Calculated properties

* tetragonal Ba2WO5 in I4cm: DFT-r2SCAN magnetic moment per atom 0.00 μ_B/atom
* monoclinic Cu3GaAl2Se6 in C2, holes: HSE06 + SOC thermoelectric power (TEP) at 900 K with doping of 1e+18 per cubic centimetre 697 μV K⁻¹, thermoelectric power (TEP) at 900 K with doping of 1e+19 per cubic centimetre 499 μV K⁻¹, thermoelectric power (TEP) at 900 K with doping of 1e+20 per cubic centimetre 307 μV K⁻¹, thermoelectric power (TEP) at 900 K with doping of 1e+21 per cubic centimetre 144 μV K⁻¹
* trigonal YSn2N3 in P-3m1: HISS wavenumber of the lowest-lying optical phonon at the Brillouin zone centre (negative if imaginary) -803.9 cm-1
* triclinic C12H8Cl3NO2S in P-1: DFT-HSE06 calculated smallest direct band-gap energy Eg,dir 4.73 eV, calculated band gap with SOC 4.73 eV
* trigonal In2Al4P3As3 in P3m1, (0001)-plane biaxial strain: -1%: DFT-HSE06 wavenumber of the lowest-lying optical phonon at the Brillouin zone centre (negative if imaginary) 37.76 cm-1
* Fe5Ni3 in Cmmm, (221) surface, ending in FeNi over Fe3Ni: DFT-r2SCAN atom-projected moment m of the Ni atoms closest to the surface 0.87 Bohr magnetons, atom-projected moment m of the Fe atoms closest to the surface 3.10 Bohr magnetons
* Ga6Al5 in C2/m: DFT-r2SCAN calculated band gap 0.00 eV
* Sb2Se2S in R3m, electrons: r²SCAN + SOC (remark: The undoped crystal's own electrons and holes change the coefficient by 10 μV/K or more up to 10¹⁸ per cm³ at 600 K and up to 10¹⁹ at 900 K, and the second set's often at heavier doping and lower temperature too. Those values hang on the gap, and on giving electrons and holes the same relaxation time. r2SCAN usually makes a gap too narrow. HSE06 gives these bands a gap of 0.55 eV) (S²σ/τ)_max at room temperature subject to abs(S) ≥ 100 μV/K 2.9 ×10¹⁰ W/(m K² s), (S²σ/τ)_max at T = 600 K subject to abs(S) ≥ 100 μV/K 9.2 ×10¹⁰ W/(m K² s)
* trigonal Rb2GdTmS4 in P-3m1: r²SCAN+rVV10 shifted to the HSE06 gap (remark: 4f levels left out) photon energy at which the direct absorption coefficient reaches 1 μm⁻¹ 3.68 eV, calculated optical absorption onset relative to Eg 0.43 eV, photon energy at which the direct absorption coefficient reaches 10 μm⁻¹ 3.90 eV, direct absorption coefficient at 589 nm 0.00 per μm, ideal solar cell efficiency η (thickness L = 0.5 μm, direct absorption) 1.1 %
* rhombohedral Rb4BeAsP in R3m: mTASK calculated band gap 3.91 eV
* C-type Lu2Si2O7: Boltzmann equation in the hybrid HSE06 off-diagonal share of the lattice thermal conductivity at room temperature in an HSE06 BTE calculation 2.12 %, HSE06 Boltzmann-transport lattice thermal conductivity anisotropy (highest/lowest direction) at room temperature 1.51, lowest principal lattice thermal conductivity κ_lat at room temperature with the HSE06 hybrid functional 7.80 W/mK, average fractional linewidth Γ/ω at room temperature from the HSE06 phonon BTE 1.56 %, mean phonon thermal conductivity at room temperature from Boltzmann transport with the HSE06 hybrid functional 9.88 W/mK; vs measured: thermal conductivity 4.4 W/(m K) (295 K)
* tetragonal Ca2YCu in P4mm: DFT-r2SCAN lightness in the CIE L*a*b* color space 82, a* 3, yellowness (b*) 11, CIELAB chroma C* 12
* cubic InGa7As8 in F-43m, electron trapped by its own lattice distortion: DFT-r2SCAN (remark: no self-trapped carrier was found) polaron stabilization energy 0.00 eV
* monoclinic Gd(SO4)Cl in P2_1/c: DFT-r2SCAN √⟨u²⟩ per Cartesian component for Gd at 0 K 0.034 Å, √⟨u²⟩ per Cartesian component for S at 0 K 0.040 Å, √⟨u²⟩ per Cartesian component for Cl at 0 K 0.058 Å, √⟨u²⟩ per Cartesian component for O at 0 K 0.062 Å
* trigonal LiPdAlF6 in P-31c: DFT-r2SCAN Néel temperature TN 26 K, mean-field ordering temperature 34 K, θCW -30 K, bandwidth of spin-wave excitations 8.9 meV, spin-wave velocity along the fastest direction 5.7 km s⁻¹, slowest magnon speed 4.5 km s⁻¹
* tetragonal NbVN in P4/nmm: MACE-MPA-0 (machine-learned potential) wavenumber of the lowest-lying optical phonon at the Brillouin zone centre (negative if imaginary) 73.04 cm-1
* rhombohedral Ni2PtAg3Bi6 in R-3, +1% biaxial strain parallel to (0001), zero out-of-plane strain: DFT-HSE06 calculated band gap 0.00 eV
* monoclinic HfSnGe2O7 in C2: DFT-HSE06 optical permittivity ε_opt 3.91, optical index n 1.98, n_max − n_min 0.075, normal-incidence reflectivity from ε∞ 0.108, electronic polarizability αe 17.5 Å³ per formula unit
* orthorhombic YZn2Al in Cmcm: PET-OMAD-S (machine-learned potential) E_f -0.43 eV atom⁻¹
* tetragonal ZnSnAs2(100)/tetragonal MgSiAs2(001) heterointerface: r²SCAN+rVV10 with dielectric-dependent hybrid r²SCAN band edges (remark: not checked against measurements) valence band offset ΔEv (positive if lower in the substrate) 0.57 eV, conduction band offset ΔEc (positive if lower in the substrate) -0.78 eV
* hexagonal CoNb4S8 in P6_3/mmc: DFT-r2SCAN (remark: metallic, and in good metals electrons carry most of the heat) B/G 1.32, longitudinal wave velocity 5.59 km s⁻¹, transverse sound velocity 3.43 km s⁻¹, Debye sound velocity vD 3.79 km s⁻¹, Debye temperature TD 432 K, κ_min 1.0 W/mK
* trigonal HfV2Rh9 in P-3m1, (0001)-plane biaxial strain: -0.8%: r²SCAN+SOC average DOS within approximately ±0.4 eV of the Fermi level 0.661 states/eV per atom
* MgHgS2 in Cm, -1% biaxial strain in the (001) plane: PET-OMat-S (machine-learned potential) E_strain 0.936 meV/atom, ⟨σ∥⟩ (tension positive) -0.622 GPa
* tetragonal ZrCuP in P4/nmm: DFT-r2SCAN interband contribution to ε2 at 0.5 eV 42, interband contribution to ε2 at 0.75 eV 41, interband contribution to ε2 at 1 eV 31, interband contribution to ε2 at 1.25 eV 25, interband contribution to ε2 at 1.5 eV 22, interband contribution to ε2 at 2 eV 20
* MgPdGa, slab model of the (10-10) surface, thickness t ≈ 8 Å (ordered-cell indices): HISS work function 4.27 eV
* FrGaSeS in P-1: DFT-HSE06 calculated band gap 3.60 eV
* rhombohedral CaY2Ag2Al7 in R-3m: DFT-r2SCAN bulk modulus 84 GPa
* tetragonal AgInSnSe4 in I-4, at T = 300 K: r²SCAN+rVV10 phonon thermal conductivity 2.0 W/mK, kL (no isotope scattering) 2.0 W/mK, lattice thermal conductivity at a crystallite size of 100 nm 1.2 W/mK, thermal diffusivity due to phonons 1.4 mm²/s, CV/V 1.43 MJ/(m³ K), heat-capacity-weighted phonon–phonon linewidth in per cent of frequency 1.8; vs measured: AgInSnSe4 (alloy, I-42d): thermal conductivity 0.47 W/(m K) (295 K)
* orthorhombic CrTh2N3 in Immm, j: 0.4, double counting: following, bands: pbesol, kelvin: 600: PBEsol+DMFT at 600 K with J = 0.4 eV proportion of states on the magnetic ions at the poorer edge of the DMFT band gap, defined as 0 if the gap is absent or set by a broad band 0.00 %
* monoclinic SnSH2 in Cm, fixed GeSH2 cell: HSE06+BSE lowest direct exciton binding energy 0.495 eV, energy of the lowest optically active exciton 2.585 eV
* CePdGa in Pnma: DFT-r2SCAN zz component of the Pd electric-field-gradient tensor in its principal axis system 15.1 ×10²¹ V/m², asymmetry parameter of the electric field gradient at Pd 0.03, Pd quadrupolar coupling magnitude 240 MHz, highest NQR transition frequency for Pd 72.1 MHz, zz component of the Ga electric-field-gradient tensor in its principal axis system 5.35 ×10²¹ V/m², asymmetry parameter of the electric field gradient at Ga 0.55
* tetragonal Y2PdAu3Al4 in P-4m2: DFT-r2SCAN absorption cross section per unit volume of a small sphere in water from 400 to 700 nm 26 μm²/μm³, absorption cross section per unit volume of a small sphere in water from 700 to 1350 nm 5.6 μm²/μm³